Calculated properties

With r2SCAN, we obtain for Pt4NiCo5 in Cmmm an atomic volume of 12.8 Å³ per atom.
Experimentally, Al2Ge2O7 (C2/c) at ambient pressure has a volume of 11.39 Å³/atom (diffraction). With HSE06, we obtain for monoclinic Al2Ge2O7 in C2/m, no. 12 (external pressure of 9 GPa) an atomic volume of 10.2 Å³ per atom.
With PBEsol, we obtain for rhombohedral intermetallic Y3Co7Ir2 in R-3m, no. 166 an atomic volume of 14.5 Å³ per atom.
Calculations on orthorhombic intermetallic AgGa4 in Cmcm, no. 63 with r2SCAN yield an atomic volume of 18.7 Å³ per atom.